{"compound": "CuLiZr4", "space_group": "Cmmm", "method": "MACE-MPA-0 (machine-learned potential)", "lowest optical phonon at the zone centre (negative if imaginary) [cm⁻¹]": 88.63}
{"compound": "Al5AsN2PSb", "space_group": "Cm", "method": "PET-MAD-S 1.6 (machine-learned potential)", "remark": "doubtful: the cells may differ in a second way, such as a distortion that only some of them made, so their differences needn't come from the stated change", "lowest optical phonon at the zone centre (negative if imaginary) [cm⁻¹]": 77.26}
{"compound": "La2AuSb", "space_group": "P4/mmm", "method": "AM05", "lowest optical phonon at the zone centre (negative if imaginary) [cm⁻¹]": 30.23}
{"compound": "rhombohedral AlLaO3", "system": "(0001) biaxial strain, ε = -4.5%", "method": "r2SCAN+D3(BJ)-ATM", "lowest optical phonon at the zone centre (negative if imaginary) [cm⁻¹]": 157.9, "mean electronic relative permittivity": 4.465, "long-wavelength refractive index (mean over directions)": 2.113, "birefringence (extraordinary less ordinary index)": -0.002, "experimental value": "unstrained AlLaO3 (R-3c): refractive index = 2 (single crystal, at 611 nm); unstrained AlLaO3 (perovskite, R-3c): electronic permittivity = 4.51 (single crystal, FTIR reflectivity with factorized TO-LO fit)"}